Calculated properties

PET-MAD-S 1.6 (machine-learned potential) gives alpha-NbPt3 (under biaxial strain of +1% in the (100) plane) an atomic volume of 15.9 Å³ per atom. Experiment gives unstrained NbPt3 (P21/m) a volume of 15.35 Å³/atom (diffraction).

r2SCAN predicts that LiTaOsSn (space group F-43m, #216) has a single-crystal elastic constant C11 of 267 GPa, a single-crystal elastic constant C12 of 148 GPa and a single-crystal elastic constant C44 of 115 GPa.